Computed values

Compound, Space group, System, Functional, Remark, Result, observed
tetragonal PrCoSi, "P4/nmm, #129", -, r2SCAN, 4f moments left out, net magnetic moment 0.00 μB per atom, -
monoclinic Ba3CuSb2O9, "C2/m, #12", -, r2SCAN+U, -, Neel temperature 11 K; mean field temperature 32 K; Curie Weiss temperature -62 K, -
Fd-3m CoCr2O4(100) on C2/m Al2O3(100), -, -, r2SCAN+rVV10 with HSE06 band edges, -, valence offset (film less substrate) 0.969 eV; conduction offset (film less substrate) -1.82 eV, -
hexagonal PuSi2, "P6/mmm, #191", "neutral plutonium vacancy, 36 atoms per supercell", LDA, not the ground state, density of states within about 0.4 eV of the Fermi level 1.832 states/eV per atom; spin polarisation near the Fermi level 68.17 %; net spin moment of the cell 57.87 μB; largest spin moment on one atom 4.700 μB, -
Ag2SnGeSi2P6, P1, P1 order with 43% unlike pairs, LDA, doubtful: it includes the strain energy of another functional's geometry, energy relative to the P1 order with 71% unlike pairs -0.648 meV/atom, -
monoclinic Ba2GeP2, "P21/c, #14", (11-1) surface plane, r2SCAN+rVV10, about 0.4 eV more on a face of like energy, surface semilocal electron affinity 2.32 eV; surface semilocal ionisation energy 2.99 eV, -
monoclinic Na6ZnSi2, "C2/m, #12", -, r2SCAN, -, distance to the next valence band 0.29 eV, -
monoclinic Sr2GaMoO6, "P21/c, #14", -, r2SCAN+U, -, magnetisation 0.096 T, -
tetragonal MgNbGa2, "P4/mmm, #123", fixed MgZrGa2 cell, r2SCAN, -, density of states within about 0.2 eV of the Fermi level 0.493 states/eV per atom; mean Fermi velocity 5.753 10⁵ m/s, -
monoclinic C12H10Cl2N4Zn, "C2/c, #15", -, r2SCAN+rVV10, -, quadrupole coupling size (Cl) 20.3 MHz; highest NQR line (Cl) 10.2 MHz, -
hexagonal La3ZnAlS7, "P63, #173", "sulfur vacancy, Wyckoff position 6c at (0.1, 0.58, 0.27)", r2SCAN with HSE06 band edges, further charges may be stable, emission width at 300 K (hole capture at charge 0) 0.51 eV, -
double perovskite Cs2NaBiCl6, -, -, HISS, -, computed widest gap near the Fermi level 5.102 eV; computed gap between filled and empty levels 5.102 eV, "optical gap 3.1 eV (powder, diffuse reflectance)"
Ra2PuSnO6, Fm-3m, -, r2SCAN+U, -, mean Bader charge (Ra) 1.61 e; mean Bader charge (Pu) 2.41 e; mean Bader charge (Sn) 2.53 e; mean Bader charge (O) -1.36 e, -
hexagonal InGaS3, "P61, #169", biaxially strained by +2% in the (0001) plane, HSE06, -, strain normal to the (0001) plane -1.141 %, -
Ba2Ca2P2O, I4/mmm, -, r2SCAN+rVV10, -, shear modulus 35.7 GPa; Young's modulus 87.9 GPa; Poisson ratio 0.23; density 4.04 g/cm³; hydrostatic bulk modulus 54.1 GPa; universal anisotropy index 0.57, -
Sr2CdBiAs, Cmc21, -, r2SCAN+rVV10, -, formation energy -1.01 eV per atom, -
rhombohedral CoBiO, "R-3m, #166", -, PBEsol, -, formation energy -0.35 eV per atom, -
2H-MoS2, P63/mmc, O on S's site next to Ti on Mo's site, r2SCAN, -, binding energy (positive if they attract) (O_S(0) + Ti_Mo(0) → O_S–Ti_Mo(0)) 0.38 eV; binding energy (positive if they attract) (O_S(0) + Ti_Mo(-1) → O_S–Ti_Mo(-1)) 0.34 eV; binding energy (positive if they attract) (O_S(0) + Ti_Mo(-2) → O_S–Ti_Mo(-2)) 0.27 eV, -
monoclinic TlTcH2Cl8, "C2/m, #12", -, r2SCAN+rVV10, -, elastic constant (C46) 0.0 GPa, -
Mg2Pd2Si3, C2/m, -, r2SCAN, -, elastic constant (C11) 182 GPa; elastic constant (C12) 66.6 GPa; elastic constant (C13) 83.3 GPa; elastic constant (C22) 214 GPa; elastic constant (C23) 102 GPa; elastic constant (C33) 168 GPa, -
Sr2BiTaO6, C2/m, -, r2SCAN, -, elastic constant (C46) -14.1 GPa, -
tetragonal Li2SiF6, "P42/mnm, #136", -, HSE06, -, computed least direct gap 10.82 eV; computed band gap with spin-orbit coupling 10.82 eV, -
orthorhombic Ag2SnTeS2, "Imm2, #44", (011) surface plane, r2SCAN, may be polar, surface energy 0.43 J/m², -
orthorhombic LaNiC2, "Amm2, #38", "(011) surface plane, outermost layer half a layer of La, subsurface C", r2SCAN, -, work function 1.75 eV, -
CaNi4Sb2, P42/mnm, "(100) surface, 11.3 Å film", r2SCAN, -, work function 3.86 eV, -
CaWO4, P2/c, at 600 K, r2SCAN, -, lattice thermal conductivity (a) 1.9 W/(m K); lattice thermal conductivity (b) 1.2 W/(m K); lattice thermal conductivity (c) 2.4 W/(m K), -
Na2Bi4O7, C2/c, -, r2SCAN, -, bulk modulus 18 GPa, -
triclinic RbCdSbBr3Cl3, "P1, #1", -, PBE0+SOC, -, volume 36.2 Å³ per atom, -
RuIr2Co, Pmmm, spins 120° spiral, LDA, -, density of states within about 0.4 eV of the Fermi level 1.183 states/eV per atom; largest spin moment on one atom 0.013 μB, -
monoclinic Cd5Se3Te2, "Cm, #8", "phosphorus substituting for tellurium (site 1 of 2), substitution level 1/6", HISS, -, computed gap between filled and empty levels 0.000 eV, -
orthorhombic LaCuAs2, "Fmm2, #42", -, r2SCAN, -, nearest neighbours (Cu–As) 2.49 Å; nearest neighbours (As–As) 2.51 Å; nearest neighbours (La–As) 3.09 Å, -
monoclinic Ca4S3Cl2, "C2/m, #12", -, r2SCAN+rVV10, -, distance to the next valence band 0.00 eV, -